First-principles data

BaTeO3 in Pnma by hybrid DFT (HSE06) => calculated smallest valence-to-conduction band separation at the same k-point 4.41 eV, bandgap calculated with spin–orbit coupling (SOC) 4.38 eV, calculated lowest direct energy gap with spin–orbit effects 4.38 eV; vs measured: BaTeO3 (P21/m): smallest direct gap 3.8 eV (powder, diffuse reflectance), band gap 3.7 eV (powder, diffuse reflectance)
monoclinic mercury vanadium chloride (HgV2Cl4) in C2/m by hybrid DFT (HSE06) => calculated smallest valence-to-conduction band separation at the same k-point 3.29 eV, bandgap calculated with spin–orbit coupling (SOC) 3.26 eV
Ag3In(AsO4)2 in C2/m by DFT (r2SCAN) => calculated smallest valence-to-conduction band separation at the same k-point 1.03 eV
C10H10O2S2 in P21 by hybrid DFT (HSE06) => calculated smallest valence-to-conduction band separation at the same k-point 4.39 eV, bandgap calculated with spin–orbit coupling (SOC) 4.24 eV
tetragonal iron scandium chloride (FeSc4Cl5) in P42/nnm by DFT (r2SCAN) => calculated smallest valence-to-conduction band separation at the same k-point 0.62 eV
monoclinic Fr2OHCl in P21/m by hybrid DFT (HSE06) => calculated smallest valence-to-conduction band separation at the same k-point 4.75 eV, bandgap calculated with spin–orbit coupling (SOC) 4.40 eV, calculated lowest direct energy gap with spin–orbit effects 4.64 eV
MnGe(P2O7)2 in P1 by r2SCAN+U => calculated smallest valence-to-conduction band separation at the same k-point 2.34 eV
tetragonal GaAg3SiO5 in P-4 by DFT (r2SCAN) => calculated smallest valence-to-conduction band separation at the same k-point 0.88 eV